According to r²SCAN + spin-orbit coupling, Rb2CuBr5 [I4mm] has a r2SCAN band gap with spin-orbit coupling of 0.43 eV. According to HSE06 hybrid DFT, Hf4Au4InGa3 [P-43m] has a cell volume per atom of 21 Å^3/atom. Measurements on PbS0.5Se0.5 (alloy, Fm-3m) find a band gap of 0.33 eV (300 K). At the evGW0 from r²SCAN level, Pb2SeS [R-3m] shows a minimum vertical QP gap in eigenvalue-only self-consistent GW with fixed W (evGW0) of 0.87 eV. At the r2SCAN meta-GGA level, SrIn2Si2O8 [P21/c] shows an electron density-of-states effective mass of 0.47 m₀, a conduction-band effective DOS at 300 K of 8.2e+18 per cm³, a gap to the next-higher conduction band of 1.43 eV, a hole effective mass m_p* of 5.9 m₀, a density of states effective mass of holes of 12 m₀ and a valence-band effective DOS at 300 K of 1.1e+21 per cm³. According to rVV10, W3MoS4O4 [Pm] (-3% [100] uniaxial strain) has a lowest optical-branch frequency at the BZ center (negative for an imaginary mode) of 16.02 1/cm. According to r²SCAN+U and HSE06, ScCrV2O6 [P1] (remark: signs depend on the cell's orientation) has a d31 coefficient of 0.3 pC/N, a d32 coefficient of 0.3 pC/N, a d33 coefficient of -1.4 pC/N, a d34 coefficient of -0.3 pC/N, a d35 coefficient of -1.8 pC/N and a d36 coefficient of 0.4 pC/N. At the r2SCAN meta-GGA level, TiVSnC [P-3m1] shows an imaginary dielectric function ε_2 (interband only) at 0.5 eV of 57, an imaginary dielectric function ε_2 (interband only) at 0.75 eV of 47, an imaginary dielectric function ε_2 (interband only) at 1 eV of 26, an imaginary dielectric function ε_2 (interband only) at 1.25 eV of 27, an imaginary dielectric function ε_2 (interband only) at 1.5 eV of 24 and an imaginary dielectric function ε_2 (interband only) at 2 eV of 15. Experiment gives UO3 (Pm-3m) a formation enthalpy of -1209 kJ/mol (298.15 K, evaluated calorimetric data). At the HSE06 hybrid DFT level, UO3 [Pm-3m] shows a ΔH_f of -3.2 eV per atom. At the r²SCAN with HSE06 band edges level, a titanium vacancy (VTi) in layered perovskite Ca3Ti2O7 (growth conditions most conducive to defect formation) (remark: further charges may be stable) shows a formation energy with the Fermi level at midgap of 3.69 eV. According to r2SCAN meta-GGA, CaTiPt2Al [I-4m2] has an electronic DOS in a window of about ±0.2 eV centered on the Fermi energy of 0.820 states/eV per atom. At the r²SCAN+rVV10 level, orthorhombic P(010)/hexagonal InGaO3(10-12) shows a work of interfacial separation of 0.622 J/m², a shortest interatomic distance across the interface of 1.57 angstrom and an interfacial dipole of -0.907 eV. According to r2SCAN meta-GGA, CuPtO2 [Pmna] (calculated at 600 K) has a lattice component of thermal conductivity (κ_l) of 20 W/m·K, an isotope-pure lattice thermal conductivity (LTC) of 20 W/m·K, a polycrystalline lattice thermal conductivity (100 nm grain size) of 11 W/m·K, a thermal diffusivity α (lattice only) of 6.1 mm²/s, a C_V of 3.27 MJ/(m³ K) and a heat-capacity-weighted anharmonic linewidth-to-frequency ratio in percent of 1.5. At the r²SCAN+rVV10 level, La4Se3 [R-3m] shows an exfoliation energy normalised by in-plane area of 90.8 meV/Å², an E_exfol/atom of 200 meV/atom, an interlayer binding energy for an energetically more favourable stacking of 97.7 meV/Å², a monolayer DOS at E_F of 0.41 per eV per atom and a Φ_monolayer of 3.13 eV. At the r2SCAN meta-GGA level, Ni3Fe5AlCr3O15N [Cm] shows a maximum local magnetic moment of 3.69 μ_B and a ferromagnetic stabilization energy relative to the lowest competing magnetic order of -238 meV per magnetic atom. At the r²SCAN+U level, rhodonite (MnSiO3) [P-1] shows an electron effective mass at 29° from the normal to the ac plane of 0.42 m₀, an electron mass 11° off the a-axis of 0.46 m₀ and an electron mass 27° off the c-axis of 0.48 m₀. At the r²SCAN + spin-orbit coupling level, C30H40Br2O2S2 [P-1] shows a SOC-induced valence-band spin splitting of 0.00 meV, a spin-splitting coefficient α_VB of 0.00 eV Å, a conduction-electron spin splitting of 0.00 meV and a conduction band spin splitting parameter α_c of 0.00 eV Å.